Simulation summary

Within HSE06 hybrid DFT, FeNi<sub>3</sub> in P6<sub>3</sub>/mmc, #194 is found to have a mean atomic volume of 11 Å^3/atom. As measured, FeNi3 (Pm-3m) has a volume of 11.14 Å³/atom (diffraction).

Cl<sub>6</sub>Cs<sub>2</sub>KMo in Fm-3m, #225 was studied in HSE06 hybrid DFT, where its mean atomic volume equals 33 Å^3/atom.

Within DFT-LDA, In3Al2AsSb4 in R3m is found to have a mean atomic volume of 30 Å^3/atom.

Within r2SCAN meta-GGA, Y4Ni2GaGe4 in C2/m is found to have a mean atomic volume of 19 Å^3/atom.